Reported measurements

| formula | unit cell volume [Å³], experimental |
|---|---|
| Co2MnGe (L21, Fm-3m, Z = 4, 298 K) | 189.4 |
| KI (Fm-3m, Z = 4, single crystal, 298 K, grown from aqueous solution at 1 g) | 352.8 |
| LiMgSb (cubic MgAgAs type (C1b, half-Heusler), F-43m, Z = 4, X-ray powder diffraction) | 291.2 |
| EuGe3Pt (I4mm, Z = 2, 293 K, diffraction) | 200.5 |
| BaFe12O19 (magnetoplumbite, P63/mmc, Z = 2) | 697.2 |
| AlFeF5 (Immm, 14 atoms per cell, diffraction) | 163.9 |
| Nb3CoS6 (P6322, Z = 2, single crystal, single-crystal X-ray diffraction) | 340.8 |
| PdO (tetragonal, P42/mmc, Z = 2, 1023 K) | 50.39 |
| BeO (hexagonal, P63mc, 4 atoms per cell) | 27.68 |
| BaTiO3 (6H perovskite, P63/mmc, 30 atoms per cell) | 396.2 |
| C10H8CdI2N2 (Cmmm, Z = 2, 270 K, diffraction) | 643.3 |
| LaCO3F (bastnäsite, P-62c, Z = 6, 423 K, powder X-ray diffraction) | 441.8 |
| Gd3Ga5O12 (garnet, Ia-3d, Z = 8, bulk) | 1900 |
| PuP (Fm-3m, Z = 4, X-ray diffraction) | 181.7 |
| YRh (Pm-3m, Z = 1, experimental lattice constant quoted from Seipler et al.) | 39.55 |
| GdN (Fm-3m, Z = 4) | 124.9 |